DFT results

- SrBa3Sb2O9 (space group P-1), K_{Ba}, 2i site, fractional coordinates 0.36, 0.68, 0.6, growth regime where this defect forms most readily: r2SCAN with HSE06 band edges (remark: further charges may be stable) formation energy with Fermi level at valence band top (charge +1) 1.23 eV, formation energy with Fermi level at valence band top (charge 0) 1.15 eV, formation energy with Fermi level at valence band top (charge -1) 2.35 eV
- intermetallic La3Cu3Au2 (space group Cmcm): DFT (r2SCAN) unscreened plasma energy of free electrons 3.00 eV, least unscreened plasma energy over polarisations 2.43 eV, lowest plasmon 11.73 eV, plasmonic quality −ε1/ε2 at 633 nm 0.79, sunlight absorbed by an opaque piece 36 %, daylight through a 10 nm film 43 %
- VGe2/diamond(001): DFT (r2SCAN) interface energy 4.23 J/m²
- Al3In3As5Sb (space group P3m1): MS-B86bl energy of formation -0.30 eV per atom
- barium strontium zirconium sulfide (BaSrZrS4) (space group I4mm): DFT (r2SCAN) (remark: signs depend on the cell's orientation) second-harmonic coefficient (d33) -5.85 pm/V, second-harmonic coefficient (d31) 1.22 pm/V
- kagome FeGe: DFT (r2SCAN) (remark: the magnetic order is undecided) largest atomic moment 2.34 μB, magnetisation 0.00 T, size of the spin polarisation at Fermi level 0.00 %, lead of parallel spins over the best other order -1 meV per magnetic atom [expt.: ordered moment 1.6 μB (single crystal, for Fe, 4.2 K, single-crystal neutron diffraction); FeGe (B20, P213): saturation moment per atom 0.5 μB (bulk, field-saturated helimagnet)]
- Nd5As4O12Cl3 (space group P2/c): DFT (r2SCAN) mean electron mass 2.30 electron masses
- KPuSn2Cl8 (space group P-1): r2SCAN+rVV10 volume 30.4 Å³ per atom
- titanium germanide (TiGe) (space group Pnma): DFT (r2SCAN) wavelength (dip in reflectance) 420 nm, reflectance (dip in reflectance) 39 %
- Lu12Y11MoO48 (space group Cm): DFT (r2SCAN) density 7.30 g/cm³, energy above competing phases 83 meV/atom, cohesive energy 6.46 eV/atom
- C6H12O2 (space group P-1), Cl_{O}, 2i, frac. coords. 0.37 0.2 0.49, atomic μ fixed by the host's decomposition phases: r2SCAN+rVV10 with HSE06 band edges formation energy with Fermi level at valence band top (charge 0) 2.23 eV, formation energy with Fermi level at valence band top (charge -1) 7.69 eV
- lithium niobium chloride (LiNbCl6) (space group R-3), Nb_{Li}: hybrid DFT (HSE06) (remark: The perfect crystal gains by a distortion that a defect or a carrier set off in another calculation, so it is probably unstable at 0 K, and these numbers are for the undistorted form) transition level above valence band (+4/+3) 2.08 eV, transition level below conduction band (+4/+3) 1.05 eV, transition level above valence band (+3/+2) 2.51 eV, transition level below conduction band (+3/+2) 0.62 eV
- aluminum iridium fluoride (AlIrF6) (space group R-3): r2SCAN shifted to the HSE06 gap onset of direct absorption at 1 per μm 4.68 eV, computed onset above band gap 0.12 eV, onset of direct absorption at 10 per μm 4.84 eV, direct absorption at 589 nm 0.00 per μm, efficiency of an ideal solar cell 0.5 μm thick by direct absorption 0.0 %
- Na2MgMnO4 (space group P2/c): r2SCAN+U net moment 0.00 μB per atom
- Magnéli phase V5O9: hybrid DFT (HSE06) computed band gap 1.47 eV [expt.: band gap 0.2 eV]
- intermetallic Mg14NiBi (space group P-6m2): DFT (r2SCAN) energy of formation 0.01 eV per atom
- Mn3GeBr8 (space group R-3m): r2SCAN+U+rVV10 Curie Weiss temperature 2.0 K
- Cu37Ga9Si6 (space group R3m), wavelength: 633, thickness: 10: r2SCAN, from the optical spectrum plasma energy of the free electrons 3.31 eV
- intermetallic Mo2RhCo (space group Pmmn): DFT-PBEsol volume 13.4 Å³ per atom
- C8H8BrNO (space group P-1): r2SCAN+rVV10 electron mass (at 20° from the normal to the ac plane) 6.3 m_e, electron mass (at 17° from [1−11]) 12 m_e, electron mass (at 21° from [1−1−1]) 14 m_e
- intermetallic ScZr2Pt9 (space group P4/mmm): DFT (r2SCAN) nearest neighbours (Zr–Pt) 2.81 Å, nearest neighbours (Pt–Pt) 2.83 Å, nearest neighbours (Sc–Pt) 2.83 Å
- intermetallic LaSn4 (space group Imma): DFT (r2SCAN) width of hyperbolic range 0.00 eV, mean interband ε2 from 800 to 2500 nm 73
- Ca4SnO5 (space group P4/n): DFT (r2SCAN) net moment 0.00 μB per atom
- amorphous Hf70Al30 oxynitride with 50% N: r2SCAN+rVV10 (remark: a learned potential made the glass) harmonic heat capacity (100 K) 0.116 J/(g K), harmonic heat capacity (150 K) 0.173 J/(g K), harmonic heat capacity (200 K) 0.221 J/(g K), harmonic heat capacity (250 K) 0.259 J/(g K), harmonic heat capacity (300 K) 0.288 J/(g K), harmonic heat capacity (400 K) 0.326 J/(g K)
- ZrO2 with a largely disordered Mo3La metal gate, interfacial oxygen 7 nm⁻²: r2SCAN with HSE06 band edges (remark: a learned potential made the glass; doubtful) hole barrier 4.282 eV
- Cs3GaSn4 (space group Pmmn): DFT (r2SCAN) states at the Fermi level per eV per atom of its element (Ga 4s) 0.002, states at the Fermi level per eV per atom of its element (Ga 4p) 0.54, states at the Fermi level per eV per atom of its element (Sn 5s) 0.023, states at the Fermi level per eV per atom of its element (Sn 5p) 0.53
- CuInSiSe4 (space group I-4): r2SCAN and r2SCAN+rVV10 refractive indices for light polarised (across c) 2.756, refractive indices for light polarised (along c) 2.738
- intermetallic CaAl11 (space group I41/amd): DFT (r2SCAN) states at the Fermi level 0.46 per eV per atom
- Ge2SnPbC2 (space group Imm2), superlattice with a 1 + 1 repeat: DFT-PBEsol computed band gap 0.00 eV
- Mo2SSe3 (space group Cm): r2SCAN+rVV10 energy of formation -0.69 eV per atom
- MgAg2SiTe4 (space group I-42m), Si_{Mg}: hybrid DFT (HSE06) transition level above valence band (+2/+1) 0.23 eV, transition level below conduction band (+2/+1) 1.19 eV, transition level above valence band (+1/0) 0.38 eV, transition level below conduction band (+1/0) 1.04 eV, transition level above valence band (0/-1) 1.34 eV, transition level below conduction band (0/-1) 0.08 eV
- R-3m AgInO2(01-12) on F-43m SiC(110): r2SCAN+rVV10 with HSE06 band edges valence offset (film less substrate) -0.310 eV, conduction offset (film less substrate) -0.917 eV